Computed values

InIrS3 in P21/c, monoclinic
functional: r2SCAN
volume per atom: 19 A^3/atom

Mn2FeZnC in P4/mmm, tetragonal, double counting: fixed, kelvin: 600
functional: PBEsol+DMFT at 600 K with a fixed double counting
percentage of magnetic-ion-derived states at the poorer edge of the DMFT gap Eg, reported as 0 if Eg is zero or set by a wide band: 0.0 %

Ac3SbSe3 in Cc, monoclinic
functional: r2SCAN+rVV10
mass density: 7.94 g/cc
energy relative to the most stable decomposition products: 0 meV/atom
crystal binding energy relative to isolated atoms: 5.33 eV atom⁻¹

anti-Th3P4-type La4Sb3
functional: PBEsol
volume per atom: 31 A^3/atom
experiment: volume = 32.08 Å³/atom (diffraction)

Rb2I6BrCl in P1
functional: r2SCAN+rVV10
low-frequency dielectric constant: 16

KAs2Te in Pnma, orthorhombic
functional: r2SCAN+rVV10
formation energy: -0.5 eV atom⁻¹

rhombohedral sodium azide
functional: HSE06@PBE
calculated bandgap: 5.3 eV

SrTeIF in P4/nmm, tetragonal
functional: a learned potential, which relaxed it where DFT didn't
MLFF-relaxed volume: 28.56 A^3/atom
formation energy ΔEf predicted by a machine-learned interatomic potential (MLIP) for its own relaxed structure: -2.321 eV atom⁻¹
ML-potential energy above competing phases at the potential's own optimised structure: 50 meV/atom

Li3O(NO2) in Amm2, orthorhombic
functional: r2SCAN
volume per atom: 9 A^3/atom

TlAuI2 in I4/mcm, tetragonal
functional: HSE06
calculated bandgap: 2.5 eV

MnFeO2(OH)2 in Cc, monoclinic
functional: r2SCAN+U
maximum local magnetic moment: 3.92 μB
net magnetization: 0.00 T
energy gain of the FM state over the most stable alternative spin configuration: -98 meV per magnetic atom

ZrGeSiN4 in Cm, monoclinic
functional: PET-OMat-S+D3(BJ) (machine-learned potential)
remark: without LO-TO splitting
top zone-centre optical mode: 963 cm-1

BaGeF6 (barium hexafluorogermanate) in R-3m, rhombohedral
functional: PET-OMAD-S (machine-learned potential)
volume per atom: 14 A^3/atom
experiment: volume = 13.63 Å³/atom (diffraction)

CsCrBr3 (cesium chromium tribromide) in C2/c, monoclinic
functional: r2SCAN+rVV10
formation energy: -1.5 eV atom⁻¹

Mg2Zn3Ge4As9 in C2, monoclinic
functional: r2SCAN
mass density: 4.77 g/cc
energy relative to the most stable decomposition products: 53 meV/atom
crystal binding energy relative to isolated atoms: 2.99 eV atom⁻¹
total DOS at the Fermi energy: 0.23 per eV per atom

NiAl in R-3m
functional: PBEsol
volume per atom: 13 A^3/atom
experiment: NiAl (Pm-3m): volume = 11.96 Å³/atom (diffraction)